[r2SCAN+rVV10] amorphous 54.1HfO2–17.6Al2O3–28.2SiO2 (mol%) (remark: a learned potential made the glass): lattice vibrational entropy at 300 K = 2.01 k_B per atom, ZPE = 83.2 meV atom⁻¹
[r2SCAN+rVV10] orthorhombic Se5Ta (Cmcm, #63): energy above the convex hull = 74 meV atom⁻¹, E_coh per atom = 4.08 eV atom⁻¹, density of states at the Fermi energy = 0.24 per eV per atom, band value of the electronic specific heat coefficient = 3.42 mJ/(mol K²), mass per unit volume = 6.42 g/cm3, formation enthalpy with spin-orbit coupling = -0.431 eV atom⁻¹
[r2SCAN+rVV10, harmonic, at constant volume] sphalerite-type CdSe: Cv (r2SCAN, harmonic, T = 298 K) = 48.0 J/(mol K); vs expt.: CdSe (P63mc): heat capacity 49.4 J/(mol K) (298 K, experimental value quoted from handbooks)
[r2SCAN, harmonic, at constant volume] tetragonal BaGe2LaPd4Si2 (P4/mmm, #123): Cv (r2SCAN, harmonic, T = 298 K) = 238 J/(mol K)
[r2SCAN] hexagonal As2La2Ni (P63/mmc, #194): energy above the convex hull = 49 meV atom⁻¹, E_coh per atom = 5.07 eV atom⁻¹, density of states at the Fermi energy = 0.19 per eV per atom, band value of the electronic specific heat coefficient = 2.25 mJ/(mol K²), mass per unit volume = 6.71 g/cm3
[PBEsol+DMFT] tetragonal NV6Zn2 (P4/mmm, #123): linear specific heat coefficient γ = 28.350 mJ/(mol K²)
[PBEsol+DMFT] hexagonal GeNb3Si2V3 (P-62m, #189): linear specific heat coefficient γ = 45.558 mJ/(mol K²)
[r2SCAN] monoclinic GaIr2Zn6 (C2/m, #12): energy above the convex hull = 87 meV atom⁻¹, E_coh per atom = 3.09 eV atom⁻¹, density of states at the Fermi energy = 0.30 per eV per atom, band value of the electronic specific heat coefficient = 6.48 mJ/(mol K²), mass per unit volume = 11.27 g/cm3, formation enthalpy with spin-orbit coupling = -0.199 eV atom⁻¹
[r2SCAN] tetragonal As2LaO2YZn2 (P4mm, #99): phonon entropy Sph(50 K) = 26.4 J/(mol K), phonon entropy Sph(100 K) = 84.0 J/(mol K), phonon entropy Sph(200 K) = 180.8 J/(mol K), phonon entropy Sph(298 K) = 249.6 J/(mol K), phonon entropy Sph(600 K) = 380.8 J/(mol K), phonon entropy Sph(1000 K) = 481.6 J/(mol K)
[r2SCAN] orthorhombic In5LaPt2 (Immm, #71): energy above the convex hull = 51 meV atom⁻¹, E_coh per atom = 4.08 eV atom⁻¹, density of states at the Fermi energy = 0.33 per eV per atom, band value of the electronic specific heat coefficient = 6.16 mJ/(mol K²), mass per unit volume = 9.96 g/cm3, formation enthalpy with spin-orbit coupling = -0.661 eV atom⁻¹
[PBEsol+DMFT] trigonal Al2C2FeV3 (P3m1, #156), +2% biaxial strain in the (0001) plane: linear specific heat coefficient γ = 61.224 mJ/(mol K²)
[r2SCAN] rocksalt CTa (Fm-3m, #225): superconducting energy gap = 1.9 meV, spread in the pairing gap Δ = 26 %, London length λL = 33 nm, coherence length = 58 nm, Sommerfeld constant γ including the electron-phonon factor (1 + λ) = 2.8 mJ/(K² mol of formula units), N(EF) for both spins = 0.30 per eV per atom; vs expt.: Sommerfeld coefficient 3.2 mJ/(mol K²) (nearly stoichiometric composition)
[r2SCAN+rVV10] orthorhombic AuTe2Y (Imm2, #44): energy above the convex hull = 121 meV atom⁻¹, E_coh per atom = 4.24 eV atom⁻¹, density of states at the Fermi energy = 0.16 per eV per atom, band value of the electronic specific heat coefficient = 1.52 mJ/(mol K²), mass per unit volume = 7.69 g/cm3, formation enthalpy with spin-orbit coupling = -0.938 eV atom⁻¹
[r2SCAN] triclinic P2PtSi3 (P1, #1): phonon entropy Sph(50 K) = 6.0 J/(mol K), phonon entropy Sph(100 K) = 27.0 J/(mol K), phonon entropy Sph(200 K) = 78.6 J/(mol K), phonon entropy Sph(298 K) = 123.0 J/(mol K), phonon entropy Sph(600 K) = 216.0 J/(mol K), phonon entropy Sph(1000 K) = 290.4 J/(mol K)
[harmonic phonons (r2SCAN, with PBEsol+U's Born charges)] monoclinic Al24FeGa7N32 (Cm, #8), element: Fe: ω_upper/ω_lower of the lowest phonon gap (r2SCAN, 1 if none) = 1, phonon zero-point energy computed with the r2SCAN functional = 93.3 meV atom⁻¹, DFT (r2SCAN) vibrational entropy at T = 298 K = 730 J/(mol K), Cv (r2SCAN, harmonic, T = 298 K) = 998 J/(mol K), mean vibration frequency of iron atoms with the r²SCAN meta-GGA = 265 cm^-1, iron mean force constant ⟨F⟩ calculated with r2SCAN = 290 N/m
[r2SCAN] In8Bi (I4/mmm): E_coh per atom = 2.36 eV atom⁻¹, density of states at the Fermi energy = 0.45 per eV per atom, band value of the electronic specific heat coefficient = 9.54 mJ/(mol K²), mass per unit volume = 7.61 g/cm3, formation enthalpy with spin-orbit coupling = 0.025 eV atom⁻¹
[r2SCAN+rVV10] amorphous 46ZnO–23SnO2–17GeO2–14WO3 (mol%) (remark: a learned potential made the glass): lattice vibrational entropy at 300 K = 2.56 k_B per atom, ZPE = 68.2 meV atom⁻¹
[r2SCAN] hexagonal AgCuLaZn3 (P-6m2, #187): energy above the convex hull = 16 meV atom⁻¹, E_coh per atom = 2.81 eV atom⁻¹, density of states at the Fermi energy = 0.49 per eV per atom, band value of the electronic specific heat coefficient = 6.90 mJ/(mol K²), mass per unit volume = 7.76 g/cm3
[r2SCAN] orthorhombic MgS3Sc2 (Pnma, #62): energy above the convex hull = 67 meV atom⁻¹, E_coh per atom = 5.01 eV atom⁻¹, density of states at the Fermi energy = 0.36 per eV per atom, band value of the electronic specific heat coefficient = 5.10 mJ/(mol K²), mass per unit volume = 3.29 g/cm3
[r2SCAN] tetragonal CuLa8Rh5 (I-4, #82): energy above the convex hull = 5 meV atom⁻¹, E_coh per atom = 5.11 eV atom⁻¹, density of states at the Fermi energy = 0.27 per eV per atom, band value of the electronic specific heat coefficient = 8.8 mJ/(mol K²), mass per unit volume = 7.63 g/cm3
[r2SCAN] orthorhombic Ga3Mg3Pd2 (Cmcm, #63): energy above the convex hull = 31 meV atom⁻¹, E_coh per atom = 3.20 eV atom⁻¹, density of states at the Fermi energy = 0.32 per eV per atom, band value of the electronic specific heat coefficient = 6.08 mJ/(mol K²), mass per unit volume = 5.78 g/cm3
[PET-OMAD-S (machine-learned potential)] cubic Au3CuIn8 (Pm-3m, #221): αV/3 (300 K) = 20.15 ppm/°C, macroscopic Grüneisen parameter at 300 K = 2.273, Cp(300 K) = 305.0 J/(mol K), entropy at 298.15 K = 552.1 J/(mol K)
[r2SCAN] CaLaMg2 (P4/mmm): energy above the convex hull = 17 meV atom⁻¹, E_coh per atom = 2.46 eV atom⁻¹, density of states at the Fermi energy = 0.58 per eV per atom, band value of the electronic specific heat coefficient = 5.44 mJ/(mol K²), mass per unit volume = 2.99 g/cm3
[PBEsol] cubic Hf3O8Si (P-43m, #215): softest optical mode frequency at q = 0 (negative if unstable) = 92.82 cm^-1, αV/3 (300 K) = 5.816 ppm/°C, macroscopic Grüneisen parameter at 300 K = 1.543, Cp(300 K) = 214.2 J/(mol K), entropy at 298.15 K = 202.0 J/(mol K)